Simulation summary

According to r²SCAN, LiY$_4$S$_5$ (space group #87) has a volume of 20.7 Å³ per atom.

At the mBEEF level, LaYSe$_3$ (space group #62) shows a volume of 29.0 Å³ per atom.

At the r²SCAN level, Mg$_3$Ga$_9$Al$_2$ (space group #71) shows a volume of 18.2 Å³ per atom.

Experimentally, CaCO3 (R-3c) has a volume of 12.25 Å³/atom (295 K, diffraction). According to BEEF-vdW, calcium carbonate (CaCO$_3$) (space group #44) has a volume of 12.6 Å³ per atom.

According to r²SCAN, CaScRh2 (space group P4/mmm) has a volume of 18.0 Å³ per atom.

According to optB88-vdW, ordered BeCdSe$_{1.5}$Te$_{0.5}$ (space group #6) has a volume of 24.4 Å³ per atom.

At the LDA level, RhTe$_5$ (space group #65) (external pressure of 1.5 GPa) shows a volume of 27.2 Å³ per atom.

According to GGA-PBEsol, NaLi$_2$BiBr$_6$ (space group #148) has a volume of 28.8 Å³ per atom.

At the PET-OMat-S (machine-learned potential) level, CuAgIn (space group #9) shows a volume of 17.8 Å³ per atom.

According to r²SCAN, LaCrOSe$_2$ (space group #12) has a volume of 19.2 Å³ per atom.

According to r²SCAN, Ta$_2$NbIr (space group #131) has a volume of 17.0 Å³ per atom.

At the r²SCAN+rVV10 level, Ni$_2$Al$_2$Se$_5$ (space group #164) shows a volume of 20.9 Å³ per atom.

According to MACE-MPA-0+D3(BJ) (machine-learned potential), AcInSe$_2$ (space group #11) has a volume of 27.8 Å³ per atom.

According to GGA-PBEsol, SrAl$_4$S$_7$ (space group #15) (uniaxial [010] strain of -2%) has a volume of 23.6 Å³ per atom.

At the HSE06+D3 level, ScSbTe$_3$ (space group #156) shows a volume of 29.4 Å³ per atom.

At the HSE06+D3 level, ZnBe$_3$Te$_4$ (space group #121) shows a volume of 22.7 Å³ per atom.

According to r²SCAN, Li$_2$Ca$_6$Tl (space group #189) has a volume of 35.9 Å³ per atom.

According to r²SCAN, K$_2$DyNpO$_6$ (space group #225) has a volume of 15.4 Å³ per atom.

At the r²SCAN+rVV10 level, KSO$_2$Br (space group #59) shows a volume of 21.8 Å³ per atom.

According to PET-OMAD-S (machine-learned potential), Cu$_2$Ga$_3$ (space group #164) (uniaxial [0001] strain of +1.5%) has a volume of 15.0 Å³ per atom.

Measurements on PbSe (Fm-3m) at ambient pressure find a volume of 28.67 Å³/atom (298 K, diffraction). At the GGA-PBEsol level, PbSe (space group P21/m) (at 1.5 GPa) shows a volume of 29.8 Å³ per atom.

According to r²SCAN, ordered In$_{0.75}$Ga$_{0.25}$VO$_4$ (space group #5) has a volume of 10.7 Å³ per atom.

At the GGA-PBEsol level, Fe6CdSi (space group R-3m) shows a volume of 11.8 Å³ per atom.

At the r²SCAN level, HfTa$_3$Ni$_2$ (space group #42) shows a volume of 15.9 Å³ per atom.

According to AM05, NbRu3O8 (space group C2/m) (at 5 GPa) has a volume of 10.6 Å³ per atom.

At the r²SCAN level, ordered W$_{0.5}$Mo$_{0.5}$GeSi (space group #38) shows a volume of 14.2 Å³ per atom.

At the CHGNet 0.3.0 (machine-learned potential) level, ScRh$_4$In$_3$ (space group #47) (uniaxial [010] strain of -1.5%) shows a volume of 17.0 Å³ per atom.

At the OFR2 level, Sc$_3$SbBi$_2$ (space group #164) shows a volume of 25.9 Å³ per atom.

According to r²SCAN, ScRuSn$_2$ (space group #58) has a volume of 20.0 Å³ per atom.

According to r²SCAN+rVV10, a random alloy of Pb0.867Cr0.133Te (space group Fm-3m) has a volume of 32.8 Å³ per atom.

At the r²SCAN+rVV10 level, Ag$_2$HgSiSe$_4$ (space group #7) shows a volume of 25.3 Å³ per atom.

At the WC level, NaLiO2 (space group P-6m2) shows a volume of 11.0 Å³ per atom.